First-principles data

## ScZrZn2 in Fm-3m, neutral Zn-on-Sc antisite, 32-atom cell
HSE12s results
density of states within about 0.4 eV of the Fermi level: 0.591 states/eV per atom

## magnesium gallate in P4₁22, H at an interstitial site
DD-RSH-CAM results
transition level above valence band (+1/-1): 5.60 eV
transition level below conduction band (+1/-1): 0.77 eV

## ScCoAc₂O₆ in C2/m
r2SCAN+U results
energy above hull: 0.0 meV/atom
density: 8.67 g/cm³
formation energy with spin-orbit coupling: -3.236 eV/atom

## tetragonal magnesium fluoride
GGA-PBEsol results
remark: without LO-TO splitting
highest zone-center phonon frequency: 500 cm-1
experiment: highest zone-centre phonon 515 cm⁻¹ (polarized Raman scattering at room temperature)

## amorphous SiO₂/HfO₂ interface modified by an oxide layer of 75 at.% Dy and 25 at.% Y on a cation basis
r²SCAN results
remark: a learned potential made the glass
threshold shift: -0.321 V
added thickness: 2.53 Å
energy per cation from its crystalline oxide: -0.044 eV

## cubic Laves phase Co₂Nb, (110)-oriented surface, terminated by a half-occupied layer of Co over NbCo
r²SCAN results
outer atoms move out from slab middle (Co): -0.15 Å

## VBaO₃Cl in Pnma
r²SCAN results
highest phonon frequency: 1013 cm-1
highest longitudinal phonon frequency at gamma: 1013 cm-1
mean phonon frequency: 322 cm-1
Debye temperature of the mean phonon frequency: 617 K
widest phonon gap: 193 cm-1
zero point energy: 59.8 meV/atom

## YSb₃S₆ in Pmn2₁
r2SCAN with the gap of HSE06, with independent particles results
highest principal refractive index at 1310 nm: 3.15

## Mn3Ti3S8 in R-3m
r²SCAN results
states at the Fermi level: 0.29 per eV per atom

## Pb2SeS in R-3m
r2SCAN+rVV10 results
band centre from the valence band top (filled shells, S 3p): -2.74 eV

## KTl2RuCl6 in Pmmn
r2SCAN+rVV10 results
electrons per atom (filled shells, K 3p): 6.0
band centre from the valence band top (filled shells, K 3p): -13.26 eV
electrons per atom (filled shells, Tl 6s): 1.9
band centre from the valence band top (filled shells, Tl 6s): -4.24 eV
electrons per atom (filled shells, Tl 6p): 0.7
electrons per atom (filled shells, Ru 4d): 6.5

## film of cubic BeTe (110) on orthorhombic Ca₂SnO₄ (101)
r2SCAN+rVV10 with HSE06 band edges results
valence offset (film less substrate): 2.83 eV
conduction offset (film less substrate): 0.74 eV